G₀W₀@HSE06 run on monoclinic BiInS3 (P21/m) finished: minimum direct G0W0 band gap (HSE06 starting point) = 2.37 eV, smallest vertical gap relative to the band gap Eg, both from HSE06-based G₀W₀ = 0.20 eV; vs lab value: BiInS3 (Pnma): band gap 1.3 eV (film, 500 nm, optical absorption)
r²SCAN+U run on tetragonal Ba2CrHfO6 (I4/mmm) finished: occupation n_5p per Ba atom = 5.9, mean energy of the filled barium 5p states measured from the valence band edge = -10.48 eV, occupation n_3d per Cr atom = 3.9, mean energy of the filled chromium 3d states measured from the valence band edge = -2.96 eV, occupation n_5d per Hf atom = 1.9, mean energy of the filled hafnium 5d states measured from the valence band edge = -3.23 eV
r2SCAN meta-GGA run on orthorhombic La2Rh4Sn3 (Cmce), 119Sn Mössbauer spectroscopy finished: average Mössbauer isomer shift (IS) referenced to CaSnO3 or SnO2 = 1.64 mm/s
r²SCAN+rVV10 run on amorphous IGZO (Ga:In:Zn = 55:23:22) (remark: a learned potential made the glass) finished: minimum thermal conductivity at 300 K (Cahill-Pohl model) = 0.97 W/m-K, high-temperature k_min from the Cahill model = 1.1 W/m-K, longitudinal sound velocity vl = 5.18 km/s, transverse sound velocity = 2.66 km/s
HSE06 hybrid DFT run on ScNb3O6 (P-62m) finished: calculated minimum direct band gap = 2.00 eV
r2SCAN meta-GGA run on rhombohedral CdGaPS (R3m) finished: highest longitudinal piezoelectric constant e = 0.15 C/m2, longitudinal d_max = 1.6 pC/N, largest shear piezoelectric strain coefficient = 2.5 pC/N, magnitude of the hydrostatic piezoelectric strain constant = 0.3 pC/N, effective g33 along the optimum direction = 16.7 mV m/N, (k_t²)_max = 0.2 %
r²SCAN with HSE06 band edges run on monoclinic BNaO8S2 (P2/c), O-site F, Wyckoff site 4g, x = 0.16, y = 0.15, z = 0.99, growth conditions minimizing the defect's E_form finished: formation energy in the +1 charge state with the Fermi level at the valence band maximum = -1.52 eV, formation energy in the 0 charge state with the Fermi level at the valence band maximum = 1.55 eV, formation energy in the -1 charge state with the Fermi level at the valence band maximum = 6.23 eV
r²SCAN+rVV10 run on trigonal Cl6KOsRb (P312) finished: electron effective mass for density of states calculations = 11 mₑ, conduction-band effective DOS at 300 K = 9.3e+20 per cm³, energy distance to the next-lowest conduction band with the same spin orientation = 0.00 eV, hole effective mass = 27 mₑ, hole DOS mass mdh = 13 mₑ, Nv at 300 K = 1.1e+21 per cm³
r2SCAN meta-GGA run on BaCe2ZnS5 (I4/mcm) finished: electric field gradient (EFG) Vzz at barium nuclei = -3.63 ×10²¹ V/m², EFG asymmetry parameter η at the Ba site = 0.09, magnitude of e²qQ/h at the Ba site = 20.7 MHz, highest-frequency Ba NQR line = 10.4 MHz, electric field gradient (EFG) Vzz at zinc nuclei = -2.83 ×10²¹ V/m², EFG asymmetry parameter η at the Zn site = 0.04
r2SCAN meta-GGA run on orthorhombic Al7Cu5Sc (Imm2) finished: plasma energy = 4.38 eV, Fermi velocity vF (rms) = 6.68 ×10⁵ m/s, ρ0λ product = 18.3 ×10⁻¹⁶ Ω m², ħω_p,min = 3.85 eV, maximum plasma frequency = 5.12 eV, resistivity–mean free path product along the best axis = 13.8 ×10⁻¹⁶ Ω m²
HSE03 run on Cr2AgS4 (C2/m) finished: DOS within ~0.2 eV of EF = 0.307 states/eV per atom, spin polarisation near the Fermi level = 51.29 %, largest local magnetic moment (spin contribution) = 2.918 μB
r2SCAN meta-GGA run on monoclinic As3Hf2Sc (C2/m) finished: imaginary part of the interband dielectric function at 0.5 eV = 44, imaginary part of the interband dielectric function at 0.75 eV = 21, imaginary part of the interband dielectric function at 1 eV = 15, imaginary part of the interband dielectric function at 1.25 eV = 13, imaginary part of the interband dielectric function at 1.5 eV = 11, imaginary part of the interband dielectric function at 2 eV = 10